In experiments on AlAs (F-43m), the volume is 22.67 Å³/atom (diffraction). We ran vdW-DF3-opt1 on rock-salt AlAs in Fm-3m, cubic and found that its atomic volume is 18 Å³/atom. We ran HSE06+D3 on trigonal Zr3SSe5 in P31m, trigonal and found that its atomic volume is 26 Å³/atom. When trigonal KCa7GaSn6Te7O42 in P3, trigonal is calculated with r2SCAN+rVV10, the atomic volume is 13 Å³/atom. We ran r²SCAN on LaNi4Au in P-6m2 and found that its atomic volume is 16 Å³/atom. When monoclinic CsHg3Br7 in C2/m, monoclinic is calculated with r2SCAN+rVV10, the atomic volume is 32 Å³/atom. We ran r²SCAN on CaYPd8B2 in P6/mmm and found that its atomic volume is 16 Å³/atom. We ran r²SCAN on monoclinic Ba5In4 in C2/m, monoclinic and found that its atomic volume is 42 Å³/atom. When monoclinic ScSb2Se2S2Br in C2/m, monoclinic is calculated with r²SCAN, the atomic volume is 26 Å³/atom.